First-principles data

* SiO$_{2}$(001) [P4$_{3}$2$_{1}$2]/AlGaN$_{2}$(100) [Pmc2$_{1}$] [wurtzite (11-20)] heterostructure: r²SCAN+rVV10 with HSE06 band edges valence-band edge of SiO$_{2}$ above that of AlGaN$_{2}$ -1.22 eV, conduction-band edge of SiO$_{2}$ above that of AlGaN$_{2}$ 1.98 eV
* Au$_{5}$Sn$_{2}$Ge$_{2}$ (space group C2/m): DFT (r2SCAN) CIELAB lightness L* 84, CIE a* 0.00, b* 0.00, C*$_{ab}$ 1
* SrMg$_{6}$Ge$_{2}$ (space group P4/mmm): DFT (r2SCAN) occupation n_4s per Ge atom 1.7, Ge 4s-band center vs. E$_{F}$ (occupied states) -8.46 eV, occupation n_4p per Ge atom 4.0, Ge 4p-band center vs. E$_{F}$ (occupied states) -2.45 eV
* BaLaCuSe$_{3}$ (space group Pnma): r²SCAN+rVV10 E above hull 0.0 meV per atom, cohesive energy 4.99 eV/atom, ρ$_{calc}$ 5.79 g cm⁻³
* CuCo5S8 (space group F-43m): DFT (r2SCAN) net magnetization 0.11 T, spin polarization P at the Fermi energy 93 %
* NaLiSrSiO$_{4}$ (space group I$\bar{4}$), ε$_{biax}$ = -3% in the (001) plane, all other strains zero: G0W0+BSE exciton binding energy (lowest direct state) 0.759 eV, energy of the lowest optically active exciton 7.072 eV, BSE refractive index at 589 nm 1.752
* C16H24AgKN4O12 (space group I4/m), electrons: r²SCAN with spin–orbit coupling (remark: The electrons are so heavy that they may hop rather than move in bands, which the calculation assumes) maximum PF/τ at 300 K 0.059 ×10¹⁰ W/(m K² s), maximum PF/τ at 600 K 0.030 ×10¹⁰ W/(m K² s), maximum PF/τ at 900 K 0.020 ×10¹⁰ W/(m K² s)
* Rh$_{2}$ZnIn (space group P4/mmm), biaxially strained by -2% in the (110) plane: PET-OMat-S (machine-learned potential) atomic volume 15.0 Å³/atom
* Hf$_{2}$ZrTiO$_{8}$ (space group C2/m): DFT (PBEsol) atomic volume 11.9 Å³/atom
* Sr$_{3}$Fe$_{3}$NbSi$_{2}$O$_{14}$ (space group P321): r²SCAN+U α$_{V}$/3 at 300 K 6.1 ppm/K, average linear thermal expansion coefficient between 300 and 1000 K 7.3 ppm/K, coefficient of thermal expansion at 300 K in the full quasiharmonic approximation 6.2 ppm/K, mean Gruneisen coefficient γ(300 K) 0.75, thermal pressure slope α$_{V}$·K$_{T}$ at 300 K 1.7 MPa/K, relative volume increase due to zero-point motion 0.64 % of volume
* thortveitite-type In$_{2}$Si$_{2}$O$_{7}$, +1% axial strain in the [001] direction: MACE-MPA-0 (machine-learned potential) atomic volume 12.5 Å³/atom; vs experimental value: unstrained In2Si2O7 (C2/m): volume 11.89 Å³/atom (300 K, diffraction)
* Ta(110) [Im$\bar{3}$m]/Ca$_{3}$WO$_{6}$(10$\bar{1}$) [P2$_{1}$/c] contact: r²SCAN+rVV10 with HSE06 band edges (remark: this method failed a lab check: a barrier's change between two metals on one substrate) n-type Schottky barrier height 0.366 eV, p-type Schottky barrier height 4.25 eV